DFT results

In the lab, TbMnO3 (Pnma) shows a highest zone-centre phonon of 612.2 cm⁻¹ (powder, polarized micro-Raman at room temperature). We ran PBE+U on TbMnO3 (Pnma) (remark: without LO-TO splitting) and found that its highest optical phonon frequency at Γ is 578 cm⁻¹.
When tin(IV) selenide (Pbcn) is calculated with MACE-MPA-0 (machine-learned potential) (remark: without LO-TO splitting), the highest optical phonon frequency at Γ is 152 cm⁻¹.
We ran PET-OMAD-S (machine-learned potential) on Sn3SiGe4 (Cm) (at 1 GPa) (remark: without LO-TO splitting) and found that its highest optical phonon frequency at Γ is 334 cm⁻¹.
When Zr2ON2 (I4/mmm) is calculated with r2SCAN (remark: without LO-TO splitting), the highest optical phonon frequency at Γ is 753 cm⁻¹.
When Cu$_2$CoGeTe$_4$ (I$\bar{4}$2m) is calculated with PET-OMat-S (machine-learned potential) (remark: not the ground state; without LO-TO splitting), the highest optical phonon frequency at Γ is 216 cm⁻¹.
We ran r²SCAN+D3(BJ) on C$_3$H$_{20}$N$_4$S$_{10}$ (Fmm2) (at p = 1 GPa) (remark: without LO-TO splitting) and found that its highest optical phonon frequency at Γ is 3202 cm⁻¹.
When V$_2$W$_2$C$_3$ (Imm2) is calculated with PBEsol (remark: without LO-TO splitting), the highest optical phonon frequency at Γ is 786 cm⁻¹.
When Sr$_2$Li$_2$SSeF$_2$ (P4mm) is calculated with r2SCAN (remark: without LO-TO splitting), the highest optical phonon frequency at Γ is 449 cm⁻¹.
We ran r²SCAN+D3(BJ) on H$_5$AsCl$_2$ (Imm2) (remark: without LO-TO splitting) and found that its highest optical phonon frequency at Γ is 2224 cm⁻¹.
When KSnS3 (P-1) (-4.5% biaxial strain in the (001) plane, other dimensions held) is calculated with r2SCAN (remark: without LO-TO splitting), the highest optical phonon frequency at Γ is 485 cm⁻¹.
When SrNi$_2$Al (R$\bar{3}$m) is calculated with PBEsol (remark: without LO-TO splitting), the highest optical phonon frequency at Γ is 361 cm⁻¹.
We ran PBEsol on K$_2$NaP (F$\bar{4}$3m) (remark: without LO-TO splitting) and found that its highest optical phonon frequency at Γ is 165 cm⁻¹.